LC-ωPBE run on tetragonal magnesium cadmium zinc sulfide (MgCd₆ZnS₈) (P4̄2m, #111), at 2 GPa finished: calculated energy gap = 7.59 eV
HSE06 run on trigonal Tl₂Y₂Te₃Se (P3m1, #156) finished: calculated energy gap = 1.27 eV
HSE06 run on RbTi4O8 (Cm) finished: calculated energy gap = 1.04 eV
r2SCAN+rVV10 run on rhombohedral BiSbSe₃ (R3m, #160) finished: calculated energy gap = 0.39 eV
PBEsol+DMFT run on tetragonal Fe-Pt-Co-Ni compound Fe₄Pt₆CoNi (P4/mmm, #123), 1 + 1 superlattice finished: calculated energy gap = 0.00 eV
HSE06 run on orthorhombic strontium tin oxide (Sr₃Sn₂O₇) (Cmcm, #63) finished: calculated energy gap = 4.09 eV
r2SCAN run on tetragonal strontium rhodium iron boride (SrRhFeB₂) (I4̄m2, #119) finished: calculated energy gap = 0.00 eV
HSE06 run on triclinic magnesium manganese tungsten oxide (MgMnW₂O₈) (P1̄, #2), 2 + 2 superlattice (remark: not the ground state) finished: calculated energy gap = 3.35 eV
HSE06 run on Na2In2Te3Se (C2) finished: calculated energy gap = 2.14 eV
HSE06 run on trigonal InSiSe₃ (P3̄1m, #162) finished: calculated energy gap = 1.64 eV
HSE06 run on orthorhombic Zn₂NCl (Pna2₁, #33) finished: calculated energy gap = 3.56 eV; vs measured: band gap 3.21 eV
HSE06 run on LaZr3N4 (P63/mmc) finished: calculated energy gap = 0.00 eV
HSE06 run on rhombohedral yttrium scandium aluminum nitride (YSc₂AlN₄) (R3̄m, #166) finished: calculated energy gap = 1.15 eV
HSE06 run on monoclinic sodium thallium protactinium selenide (NaTl₂PaSe₄) (P2/m, #10) finished: calculated energy gap = 1.40 eV
r2SCAN run on orthorhombic manganese aluminum silicide (MnAlSi) (Fdd2, #43) finished: calculated energy gap = 0.53 eV
HSE06 run on rhombohedral In₆GaAs₆Sb (R3m, #160) finished: calculated energy gap = 0.00 eV